Calculated properties

We ran LDA on Pd₇Au (Fm3̄m) and found that its mean density of states in a window of roughly ±0.2 eV centred on E_F is 1.929 states/eV per atom.

We ran HSE06+D3(BJ) on InTe (indium(II) telluride) (R3m) and found that its calculated direct band gap is 0.979 eV. When InTe (I4/mcm) is measured, the band gap is 0.22 eV (polycrystal, optical absorption).

We ran r²SCAN on Ca₃Ag₂Al₇ (R3̄m) and found that its unscreened Drude plasma energy is 4.75 eV, its lowest of the three principal unscreened plasma energies is 3.52 eV, its lowest-energy plasmon is 12.82 eV, its −ε′/ε″ (633 nm) is 0.28, its solar absorptance α_s (opaque) is 35 % and its visible light transmission (VLT) through a 10 nm film is 22 %.

We ran r2SCAN+rVV10 on Ac2SeS2 (P-3m1) and found that its mean atoms-in-molecules (AIM) basin volume for Ac is 25.5 Å³, its mean atoms-in-molecules (AIM) basin volume for Se is 38.2 Å³ and its mean atoms-in-molecules (AIM) basin volume for S is 31.9 Å³.